Calculated properties

Mg2TiRh4Sn (space group #123)
functional: r2SCAN
interband ε2 (0.5 eV): 24
interband ε2 (0.75 eV): 28
interband ε2 (1 eV): 26
interband ε2 (1.25 eV): 24
interband ε2 (1.5 eV): 22
interband ε2 (2 eV): 21

SnGe5Si2 (space group #38), arsenic atom occupying a silicon lattice site (AsSi), on 1 of 8 sublattice sites
functional: optB88-vdW
remark: doubtful: it includes the strain energy of another functional's geometry
substitution energy: 0.1 eV

Ra3Bi2MgO9 (space group #164)
functional: r2SCAN
quadrupole coupling size (Mg): 0.270 MHz
highest NQR line (Mg): 0.081 MHz

Bi2SnSe4 (space group R-3m), electrons
functional: r2SCAN + SOC
remark: The undoped crystal's own electrons and holes change the coefficient by 10 μV/K or more up to 10¹⁸ per cm³ at 300 K, up to 10¹⁹ at 600 K and up to 10²⁰ at 900 K, and the second set's often at heavier doping and lower temperature too. Those values, of which some even have their sign reversed, hang on the gap, and on giving electrons and holes the same relaxation time. r2SCAN usually makes a gap too narrow. HSE06 gives these bands a gap of 0.20 eV
highest power factor over relaxation time (300 K): 1.6 ×10¹⁰ W/(m K² s)
highest power factor over relaxation time (600 K): 5.8 ×10¹⁰ W/(m K² s)
highest power factor over relaxation time (900 K): 18 ×10¹⁰ W/(m K² s)

rhombohedral KNbO3 (space group R3m), +0.5% uniaxial strain along [1-100]
functional: AM05
remark: doubtful: the cells may differ in a second way, such as a distortion that only some of them made, so their differences needn't come from the stated change
volume: 13 Å³ per atom
observed: unstrained KNbO3 (P4mm): volume = 12.98 Å³/atom (diffraction)

SrPtSn2Si (space group #107)
functional: r2SCAN
electrons per atom (filled shells, Pt 5d): 9.1
band centre from the Fermi level (filled shells, Pt 5d): -3.98 eV
electrons per atom (filled shells, Sn 5s): 1.5
band centre from the Fermi level (filled shells, Sn 5s): -7.35 eV
electrons per atom (filled shells, Sn 5p): 2.8
band centre from the Fermi level (filled shells, Sn 5p): -3.55 eV

CuP3O8 (space group #12), electron carriers
functional: HSE06 + SOC
Seebeck coefficient at 300 K (doping 1e+18 per cm³): -440 μV/K
Seebeck coefficient at 300 K (doping 1e+19 per cm³): -247 μV/K
Seebeck coefficient at 300 K (doping 1e+20 per cm³): -89 μV/K
Seebeck coefficient at 300 K (doping 1e+21 per cm³): -43 μV/K

AuAt (space group #12)
functional: r2SCAN+rVV10
calculated band gap: 0.6 eV

Sr4RhTaO8 (space group #65), at 300 kelvin
functional: r2SCAN
cubic forces at classical thermal displacements percent of harmonic: 14
four phonon percent of heat carrying phonons scattering: 20
tunnelling percent of conductivity: 15

weberite-type Y3TaO7 (space group #20), oxygen vacancy (VO), 8c position, (x, y, z) = (0.18, 0.37, 0.54)
functional: r2SCAN with HSE06 band edges
remark: further charges may be stable
zero phonon line (hole capture at charge -1): 3.96 eV
relaxation energy (hole capture at charge -1): 0.73 eV
mean phonon energy (hole capture at charge -1): 61 meV
classical barrier to nonradiative capture (hole capture at charge -1): 3.56 eV
emission peak if radiative (hole capture at charge -1): 3.23 eV
emission width at 300 K (hole capture at charge -1): 0.55 eV

SrPtZn2Ga (space group #44)
functional: r2SCAN
electrons per atom (filled shells, Pt 5d): 9.3
band centre from the Fermi level (filled shells, Pt 5d): -3.18 eV
electrons per atom (filled shells, Zn 3d): 10
band centre from the Fermi level (filled shells, Zn 3d): -7.44 eV
electrons per atom (filled shells, Ga 4s): 1.5
band centre from the Fermi level (filled shells, Ga 4s): -6.55 eV

C8H9BrN2O3 (space group #2)
functional: r2SCAN+D3(BJ)
energy of formation: -0.4 eV per atom

Gd2US5 (space group Pnma)
functional: r2SCAN
energy of formation: -2.2 eV per atom

Ag2O(SeO4) (space group #58)
functional: r2SCAN
energy above hull: 95 meV/atom
cohesive energy: 3.19 eV/atom
density: 4.58 g/cm³

ZnBr3 (space group #5)
functional: GAM
lowest optical phonon at the zone centre (negative if imaginary): 31.35 cm⁻¹
mean electronic relative permittivity: 3.613
long-wavelength refractive index (mean over directions): 1.901

La3VO6 (space group #36)
functional: r2SCAN+U
energy above hull: 64 meV/atom
density: 5.85 g/cm³

AuInTe2 (space group #121)
functional: r2SCAN+rVV10
bulk over shear modulus: 2.59
longitudinal sound speed: 2.23 km/s
transverse sound speed: 1.12 km/s
mean sound speed: 1.26 km/s
Debye temperature: 116 K
minimum lattice thermal conductivity: 0.24 W/(m K)

Cd2Sn2As3P (space group C2), at 300 K
functional: r2SCAN+rVV10
lattice thermal conductivity: 8.2 W/(m K)
isotopically pure lattice thermal conductivity: 8.4 W/(m K)
lattice thermal conductivity in 100 nm grains: 3.2 W/(m K)
lattice thermal diffusivity: 5.8 mm²/s
isochoric heat capacity: 1.43 MJ/(m³ K)
heat capacity weighted anharmonic linewidth percent of frequency: 1.3

La4Bi2AsSe (space group #10)
functional: r2SCAN+rVV10
width of hyperbolic range: 0.00 eV
mean interband ε2 from 800 to 2500 nm: 2.5

La6SbAs2S3 (space group #12)
functional: r2SCAN+rVV10
states at the Fermi level per eV per atom of its element (La 5d): 0.56
states at the Fermi level per eV per atom of its element (La 4f): 0.11
states at the Fermi level per eV per atom of its element (Sb 5s): 0.001
states at the Fermi level per eV per atom of its element (Sb 5p): 0.11
states at the Fermi level per eV per atom of its element (As 4s): 0.001
states at the Fermi level per eV per atom of its element (As 4p): 0.076

BiNb3(PO4)6 (space group #146)
functional: r2SCAN
elastic constant (C15): 1.3 GPa

W4Ni2C (space group #227)
functional: r2SCAN
states at the Fermi level per eV per atom of its element (W 5d): 0.58
states at the Fermi level per eV per atom of its element (Ni 3d): 0.46
states at the Fermi level per eV per atom of its element (C 2p): 0.11

Rb2Ni2US4 (space group #12)
functional: HSE06
calculated band gap: 1.4 eV

LaAuGe (space group #186)
functional: HSE06
calculated band gap: 0.0 eV